Computed values

compound; space group; experiment; functional; remark; result
Mg2Co3Si; P63/mmc; -; DFT (r2SCAN); -; "logarithmic derivative of the magnetic moment with respect to volume 0.81; modulus of hydrostatic compression 125 GPa"
Mn2Te3; P2_1/m; -; DFT (r2SCAN); -; "logarithmic derivative of the magnetic moment with respect to volume 0.36; modulus of hydrostatic compression 36.5 GPa"
Tb10Mn13C18; I-43m; -; DFT (r2SCAN); 4f moments left out; "logarithmic derivative of the magnetic moment with respect to volume 2.48; modulus of hydrostatic compression 142 GPa"
HfV2; I4_122; HfV2 (Fd-3m): bulk modulus = 117 GPa (sound velocity); DFT (r2SCAN); -; "logarithmic derivative of the magnetic moment with respect to volume 3.77; modulus of hydrostatic compression 118 GPa"
MoCuAl2; P4/mmm; -; DFT (r2SCAN); -; "logarithmic derivative of the magnetic moment with respect to volume 1.64; modulus of hydrostatic compression 161 GPa"
Zr3Ni8Al; R3m; -; DFT (r2SCAN); -; "logarithmic derivative of the magnetic moment with respect to volume 3.74; modulus of hydrostatic compression 181 GPa"
YPtCrO6; P-31c; -; DFT (r2SCAN); -; logarithmic derivative of the magnetic moment with respect to volume 1.11
DyCoGe; Pnma; -; DFT (r2SCAN); 4f moments left out; "logarithmic derivative of the magnetic moment with respect to volume 2.38; modulus of hydrostatic compression 93.6 GPa"
Hf3Fe2In; P4/mmm; -; DFT (r2SCAN); -; "logarithmic derivative of the magnetic moment with respect to volume 2.13; modulus of hydrostatic compression 120 GPa"
TaCr2B4; Immm; -; DFT (r2SCAN); -; "logarithmic derivative of the magnetic moment with respect to volume 3.55; modulus of hydrostatic compression 238 GPa"
anti-Th3P4-type La4Bi3; -; -; r2SCAN+rVV10; -; "logarithmic derivative of the magnetic moment with respect to volume 2.72; modulus of hydrostatic compression 52.3 GPa"
Ti5ZnAl4; P4/mmm; -; DFT (r2SCAN); -; "logarithmic derivative of the magnetic moment with respect to volume 1.16; modulus of hydrostatic compression 119 GPa"
FeVSe2; P-4m2; -; r2SCAN+rVV10; -; "logarithmic derivative of the magnetic moment with respect to volume 0.48; modulus of hydrostatic compression 26.3 GPa"
CrMnP; P-62m; -; DFT (r2SCAN); -; "logarithmic derivative of the magnetic moment with respect to volume 1.08; modulus of hydrostatic compression 77.7 GPa"
LaY3; Cmcm; -; DFT (r2SCAN); -; "logarithmic derivative of the magnetic moment with respect to volume 1.73; modulus of hydrostatic compression 34.5 GPa"
Zr2FePd; P4/mmm; -; DFT (r2SCAN); -; "logarithmic derivative of the magnetic moment with respect to volume 2.02; modulus of hydrostatic compression 133 GPa"
EuTl3; Pm-3m; -; DFT (r2SCAN); -; "logarithmic derivative of the magnetic moment with respect to volume 0.06; modulus of hydrostatic compression 37.6 GPa"
Ti3P-type La3Ge; -; -; DFT (r2SCAN); -; "logarithmic derivative of the magnetic moment with respect to volume 1.76; modulus of hydrostatic compression 41.8 GPa"
LaMgCo2Ge2; P4mm; -; DFT (r2SCAN); -; "logarithmic derivative of the magnetic moment with respect to volume 1.43; modulus of hydrostatic compression 77.2 GPa"
Fe5Co; P-3m1; -; DFT (r2SCAN); -; "logarithmic derivative of the magnetic moment with respect to volume 0.63; modulus of hydrostatic compression 173 GPa"
BaFe8As4; I4/m; -; DFT (r2SCAN); -; "logarithmic derivative of the magnetic moment with respect to volume 0.57; modulus of hydrostatic compression 88.0 GPa"
WCrIr6; P-6m2; -; DFT (r2SCAN); -; "logarithmic derivative of the magnetic moment with respect to volume 2.65; modulus of hydrostatic compression 343 GPa"
HfCuAu; I4mm; -; DFT (r2SCAN); -; "logarithmic derivative of the magnetic moment with respect to volume 0.23; modulus of hydrostatic compression 158 GPa"
YScMn2Si2C; Cm; -; DFT (r2SCAN); -; "logarithmic derivative of the magnetic moment with respect to volume 1.92; modulus of hydrostatic compression 105 GPa"